DFT results

We ran TPSS on CuAu-ordered GaAlN2 in P-4m2 and found that its volume is 11 Å³ per atom.
We ran r2SCAN+rVV10 on Th3SbN3F3 in R3m and found that its volume is 18 Å³ per atom.
When the strontium tin arsenide SrSnAs in P4/nmm, No. 129 is calculated with DFT-r2SCAN, the volume is 30 Å³ per atom.
We ran DFT-PBEsol on BeZnS2 in P-4m2 (-3.6% uniaxial strain along [100]) and found that its volume is 16 Å³ per atom.
We ran r2SCAN+rVV10 on Cl6 Cu1 Rb2 Sb1 in Fm-3m, No. 225 and found that its volume is 27 Å³ per atom.
When ZnGa2 in Fm-3m is calculated with DFT-PBEsol, the volume is 18 Å³ per atom.
When Sr4Mn3O8Cl2 in I4/mmm is calculated with DFT-r2SCAN, the volume is 14 Å³ per atom. Experiment gives it a volume of 14.16 Å³/atom (diffraction).
When TiWRuAg in P4mm is calculated with DFT-PBEsol, the volume is 16 Å³ per atom.
We ran DFT (LDA) on beta-copper(I) antimonide and found that its volume is 14 Å³ per atom.
We ran DFT-r2SCAN on LaGeSi in P-6m2 and found that its volume is 23 Å³ per atom.
When the titanium copper arsenide Ti5CuAs3 in P63/mcm, No. 193 is calculated with DFT-r2SCAN, the volume is 15 Å³ per atom.
When C1 Si3 in P3m1, No. 156 is calculated with DFT-r2SCAN, the volume is 15 Å³ per atom.
We ran DFT (LDA) on ordered W0.5Mo0.5 in Cmmm, No. 65 and found that its volume is 15 Å³ per atom.
When KBiF6 in P42/mcm is calculated with DFT-PBEsol, the volume is 18 Å³ per atom. Measurements on KBiF6 (P-4c2) find a volume of 17.33 Å³/atom (diffraction).
When the cadmium zinc telluride Cd2ZnTe3 in I-4m2, No. 119 is calculated with DFT-PBEsol, the volume is 32 Å³ per atom.
When RbFeTi3O8 in Cm is calculated with r2SCAN+U, the volume is 12 Å³ per atom.